DFT results

When La2AgInSe5 (space group Pnma) is calculated with r²SCAN+rVV10, the atomic volume is 25.2 Å3/atom.
We ran HSE on Ca4TiSiO8 (space group Cmmm) and found that its atomic volume is 11.4 Å3/atom.
When C10H7As3 (space group P-1) is calculated with r²SCAN+rVV10, the atomic volume is 13.0 Å3/atom.
We ran LDA on zinc blende GaN and found that its atomic volume is 11.5 Å3/atom. Experiment gives GaN (P63mc) a volume of 11.52 Å³/atom (diffraction).